{"compound": "La2Pt2O5", "space_group": "P42/m, tetragonal", "method": "r2SCAN", "static dielectric constant κ": 18.8}
{"compound": "baddeleyite-type NbNO", "space_group": "P21/c, monoclinic", "system": "+1% biaxial strain in the (010) plane", "method": "PBEsol", "static dielectric constant κ": 31.1}
{"compound": "Sr4SbBiO", "space_group": "I4mm, tetragonal", "method": "r2SCAN", "remark": "doubtful: two programs disagree under PBEsol", "static dielectric constant κ": 17.7}
{"compound": "Y2CrO6", "space_group": "I-42m, tetragonal", "method": "r2SCAN", "static dielectric constant κ": 12.5}
{"compound": "rock-salt barium oxide", "method": "r2SCAN+D3", "static dielectric constant κ": 54.1, "measured": "static permittivity = 34 (298 K)"}
{"compound": "BaBO3", "space_group": "P1, triclinic", "system": "at 3 GPa", "method": "r2SCAN", "static dielectric constant κ": 8.3}
{"compound": "Cu2InO4", "space_group": "I41/a", "method": "r2SCAN and PBEsol+U", "static dielectric constant κ": 17.4}
{"compound": "CdZnSeS", "space_group": "P3m1", "method": "r2SCAN", "static dielectric constant κ": 9.6}
{"compound": "Li2NiMn(PO4)2", "space_group": "Pmc21", "method": "r2SCAN+U, with HSE06's ε∞", "static dielectric constant κ": 8.2}
{"compound": "Hf3ZrO8", "space_group": "P-1", "method": "r2SCAN", "static dielectric constant κ": 18.2}
{"compound": "lithium hexafluoroniobate (LiNbF6)", "space_group": "R-3, rhombohedral", "method": "r2SCAN", "static dielectric constant κ": 6.5}
{"compound": "Mg3HgS2SeTe", "space_group": "Cm, monoclinic", "method": "PBEsol", "remark": "doubtful", "static dielectric constant κ": 10.1}
{"compound": "double perovskite Ca2InSbO6", "method": "r2SCAN", "static dielectric constant κ": 15.9}
{"compound": "TaS4", "space_group": "C2/c, monoclinic", "method": "r2SCAN and r2SCAN+rVV10", "static dielectric constant κ": 7.7}
{"compound": "CuNbS3", "space_group": "Pnma, orthorhombic", "method": "r2SCAN", "static dielectric constant κ": 26.8}
{"compound": "Ba2SiSe5", "space_group": "Cm, monoclinic", "method": "r2SCAN and r2SCAN+rVV10", "static dielectric constant κ": 13.0}
{"compound": "ordered Ga0.25Al0.75N", "space_group": "R3m, rhombohedral", "system": "on the lattice of InAl3N4", "method": "PBEsol", "static dielectric constant κ": 10.1}
{"compound": "La2MnGaO6", "space_group": "P21/c", "method": "r2SCAN+U and HSE06", "static dielectric constant κ": 25.4}
{"compound": "K2SnGeBr6", "space_group": "R3", "method": "r2SCAN", "remark": "doubtful: this method may have relaxed the cell to another structure than the given one", "static dielectric constant κ": 7.6}
{"compound": "O3-NaVS2", "space_group": "R-3m", "method": "r2SCAN+U and HSE06", "static dielectric constant κ": 12.2}
{"compound": "Mg2Zn2S3Te", "space_group": "Amm2, orthorhombic", "system": "at 4 GPa", "method": "r2SCAN", "static dielectric constant κ": 7.7}
{"compound": "NaNCO", "space_group": "R3m, rhombohedral", "system": "at 12 GPa", "method": "PBEsol", "static dielectric constant κ": 3.5}
{"compound": "NiUO4", "space_group": "Imma", "method": "r2SCAN+U and HSE06", "static dielectric constant κ": 14.9}
{"compound": "K2Na2SnO4", "space_group": "C2/m", "method": "r2SCAN+D3(BJ)", "static dielectric constant κ": 7.9}
{"compound": "magnesium aluminate spinel", "space_group": "Fd-3m, cubic", "system": "-1.2% uniaxial strain along [111]", "method": "r2SCAN", "static dielectric constant κ": 7.8, "measured": "unstrained MgAl2O4 (spinel, Fd-3m): static permittivity = 8.5"}
{"compound": "BaCuScTe2Se", "space_group": "Cmcm, orthorhombic", "method": "r2SCAN and r2SCAN+rVV10", "static dielectric constant κ": 19.6}
{"compound": "V4O7", "space_group": "P-1", "method": "PBEsol+U", "static dielectric constant κ": 28.6}
{"compound": "NaBaMgGaS4", "space_group": "I-4", "method": "r2SCAN", "static dielectric constant κ": 9.7}
{"compound": "Zn2SnSiN4", "space_group": "I-4, tetragonal", "method": "r2SCAN", "static dielectric constant κ": 10.6}
{"compound": "orthorhombic bismuth selenide", "space_group": "Pnma, orthorhombic", "method": "r2SCAN and r2SCAN+rVV10", "static dielectric constant κ": 67.3, "measured": "Bi2Se3 (rhombohedral tetradymite, R-3m): static permittivity = 113 (in the basal plane)"}
{"compound": "YLuBi2O8", "space_group": "P-1", "system": "2 + 2 superlattice", "method": "PBEsol", "remark": "doubtful", "static dielectric constant κ": 22.4}
{"compound": "RaP2O6", "space_group": "P-31m", "method": "PBEsol", "static dielectric constant κ": 10.4}